First-principles data

DFT (r2SCAN) gives Ti2HfCN2 (I4/mmm) an electronic DOS in a window of about ±0.2 eV centered on the Fermi energy of 0.367 states/eV per atom, a shear modulus (VRH average) of 197.2 GPa, a modulus of elasticity (Hill average) of 475.5 GPa, a second-order elastic constant C11 of 499.5 GPa, a second-order elastic constant C12 of 154.1 GPa and a second-order elastic constant C13 of 126.8 GPa. In the lab, unstrained Al (Fm-3m) shows a plasma energy of 15.2 eV (from fit of measured dielectric function to free-electron model, optical) and a product of resistivity and mean free path of 7.6 10⁻¹⁶ Ω m² (single crystal, by Fuchs' model, residual resistivity against thickness). RPBE predicts that Al (Fm-3m) (+0.5% uniaxial strain along [110]) has an electronic DOS in a window of about ±0.2 eV centered on the Fermi energy of 0.394 states/eV per atom, a mean carrier speed at the Fermi energy of 14.92 10⁵ m/s, a polarization-averaged intraband plasma energy of 12.38 eV, a product of resistivity and electron mean free path, averaged over directions of 5.064 10⁻¹⁶ Ω m², a strain-induced change in total energy of 0.192 meV/atom and a tension-positive uniaxial stress of 0.617 GPa. When Mo (Im-3m) is measured, the product of resistivity and mean free path is 6.2 10⁻¹⁶ Ω m² (film, 295 K, by Fuchs' model, Fuchs-Sondheimer fit of resistivity against thickness). When unstrained Mo (Im-3m) is measured, the plasma energy is 7.46 eV (by Drude fit to optical constants). DFT (PBE) gives Mo (Im-3m) (+1.5% shear strain between [110] and [001]) an electronic DOS in a window of about ±0.2 eV centered on the Fermi energy of 0.634 states/eV per atom, a mean carrier speed at the Fermi energy of 7.814 10⁵ m/s, a polarization-averaged intraband plasma energy of 8.575 eV, a product of resistivity and electron mean free path, averaged over directions of 6.038 10⁻¹⁶ Ω m², a strain-induced change in total energy of 1.183 meV/atom and a shear stress of 1.632 GPa. DFT (PBEsol) gives InAuPdSb (P3m1) (on the lattice of InAuCuSb) an electronic DOS in a window of about ±0.2 eV centered on the Fermi energy of 0.408 states/eV per atom, a mean carrier speed at the Fermi energy of 7.746 10⁵ m/s, a polarization-averaged intraband plasma energy of 6.218 eV, an intraband plasma energy for polarisation parallel to the basal plane of 6.846 eV, a c-axis unscreened plasma energy of 4.718 eV and a product of resistivity and electron mean free path, averaged over directions of 11.73 10⁻¹⁶ Ω m². DFT (r2SCAN) predicts that IrCu (Pmmn) has an electronic DOS in a window of about ±0.2 eV centered on the Fermi energy of 0.985 states/eV per atom, a mean carrier speed at the Fermi energy of 3.010 10⁵ m/s, a shear modulus (VRH average) of 90.71 GPa, a modulus of elasticity (Hill average) of 241.0 GPa, a polarization-averaged intraband plasma energy of 5.334 eV and a product of resistivity and electron mean free path, averaged over directions of 7.676 10⁻¹⁶ Ω m². DFT (PBE) gives Pt2Si (I4/mmm) an electronic DOS in a window of about ±0.2 eV centered on the Fermi energy of 0.253 states/eV per atom and a mean carrier speed at the Fermi energy of 10.34 10⁵ m/s. DFT (PBEsol) gives ZrTaC2 (P4/nmm) an electronic DOS in a window of about ±0.2 eV centered on the Fermi energy of 0.236 states/eV per atom. DFT (PBEsol) predicts that NiIr3 (P4/mmm) has an electronic DOS in a window of about ±0.2 eV centered on the Fermi energy of 1.118 states/eV per atom, a mean carrier speed at the Fermi energy of 4.070 10⁵ m/s, a shear modulus (VRH average) of 195.3 GPa, a modulus of elasticity (Hill average) of 491.9 GPa, a second-order elastic constant C11 of 637.1 GPa and a second-order elastic constant C12 of 177.3 GPa. DFT (PBEsol) predicts that rocksalt LaTe has an electronic DOS in a window of about ±0.2 eV centered on the Fermi energy of 0.694 states/eV per atom, a mean carrier speed at the Fermi energy of 6.364 10⁵ m/s, a polarization-averaged intraband plasma energy of 4.963 eV and a product of resistivity and electron mean free path, averaged over directions of 13.72 10⁻¹⁶ Ω m². DFT (PBE) gives Rh2P (Fm-3m) an electronic DOS in a window of about ±0.2 eV centered on the Fermi energy of 0.326 states/eV per atom and a mean carrier speed at the Fermi energy of 8.403 10⁵ m/s. revPBE predicts that Nb2C (P-3m1) has an electronic DOS in a window of about ±0.2 eV centered on the Fermi energy of 0.446 states/eV per atom. DFT (LDA) predicts that AuCu3-type LaTl3 has an electronic DOS in a window of about ±0.2 eV centered on the Fermi energy of 0.527 states/eV per atom and a mean carrier speed at the Fermi energy of 6.484 10⁵ m/s. DFT (PBEsol) predicts that HfRuN (P3m1) has an electronic DOS in a window of about ±0.2 eV centered on the Fermi energy of 0.673 states/eV per atom, a mean carrier speed at the Fermi energy of 3.722 10⁵ m/s, a shear modulus (VRH average) of 67.26 GPa, a modulus of elasticity (Hill average) of 183.2 GPa, a second-order elastic constant C11 of 318.4 GPa and a second-order elastic constant C12 of 181.1 GPa. DFT (PBEsol) gives TaVN (P3m1) (same cell size and shape as TaNbN) an electronic DOS in a window of about ±0.2 eV centered on the Fermi energy of 0.497 states/eV per atom, a mean carrier speed at the Fermi energy of 4.253 10⁵ m/s, a polarization-averaged intraband plasma energy of 4.453 eV, an intraband plasma energy for polarisation parallel to the basal plane of 4.366 eV, a c-axis unscreened plasma energy of 4.621 eV and a product of resistivity and electron mean free path, averaged over directions of 11.84 10⁻¹⁶ Ω m². LDA+SOC gives rock-salt TiC (Fm-3m) an electronic DOS in a window of about ±0.2 eV centered on the Fermi energy of 0.149 states/eV per atom. DFT (PBE) gives MoB2 (P6/mmm) (same cell size and shape as VB2) an electronic DOS in a window of about ±0.2 eV centered on the Fermi energy of 0.390 states/eV per atom and a mean carrier speed at the Fermi energy of 7.697 10⁵ m/s. WC predicts that δ′-LiAl3 (Pm-3m) has an electronic DOS in a window of about ±0.2 eV centered on the Fermi energy of 0.313 states/eV per atom and a mean carrier speed at the Fermi energy of 11.97 10⁵ m/s. DFT (PBEsol) gives rocksalt SnAs (at p = 4.5 GPa) an electronic DOS in a window of about ±0.2 eV centered on the Fermi energy of 0.303 states/eV per atom, a mean carrier speed at the Fermi energy of 15.33 10⁵ m/s, a polarization-averaged intraband plasma energy of 9.232 eV and a product of resistivity and electron mean free path, averaged over directions of 8.924 10⁻¹⁶ Ω m². DFT (PBEsol) predicts that a (110) slab of MnFeNi2 (Pmmm) (slab thickness = 6.0 Å) (remark: not the ground state) has an electronic DOS in a window of about ±0.2 eV centered on the Fermi energy of 1.186 states/eV per atom, an electron spin polarization in an energy window around EF of -23.08 % and a largest single-site spin moment (m_max) of 3.426 Bohr magnetons. revPBE gives LaAuGe (P6_3mc) (remark: doubtful) an electronic DOS in a window of about ±0.2 eV centered on the Fermi energy of 0.258 states/eV per atom. DFT (PBEsol) gives MgNiSb (F-43m) (same cell size and shape as MgPdSb) an electronic DOS in a window of about ±0.2 eV centered on the Fermi energy of 0.557 states/eV per atom, a mean carrier speed at the Fermi energy of 6.060 10⁵ m/s and a largest single-site spin moment (m_max) of 0.000 Bohr magnetons. DFT (PBE) predicts that β-LiAl (Fd-3m) has an electronic DOS in a window of about ±0.2 eV centered on the Fermi energy of 0.176 states/eV per atom and a mean carrier speed at the Fermi energy of 5.499 10⁵ m/s. DFT (PBEsol) predicts that NaTiS2 (R-3m) has an electronic DOS in a window of about ±0.2 eV centered on the Fermi energy of 0.596 states/eV per atom, a mean carrier speed at the Fermi energy of 3.209 10⁵ m/s, a shear modulus (VRH average) of 42.18 GPa, a modulus of elasticity (Hill average) of 104.8 GPa, a second-order elastic constant C11 of 136.4 GPa and a second-order elastic constant C12 of 32.68 GPa. In experiments on unstrained TaC (Fm-3m), the plasma energy is 7.9 eV (fit to optical phase data). DFT (PBEsol) gives rocksalt TaC (Fm-3m) (+1.6% biaxial strain parallel to (001)) an electronic DOS in a window of about ±0.2 eV centered on the Fermi energy of 0.322 states/eV per atom, a mean carrier speed at the Fermi energy of 9.403 10⁵ m/s, a polarization-averaged intraband plasma energy of 8.159 eV, an intraband plasma energy for polarisation parallel to the basal plane of 8.127 eV, a c-axis unscreened plasma energy of 8.221 eV and a product of resistivity and electron mean free path, averaged over directions of 7.033 10⁻¹⁶ Ω m².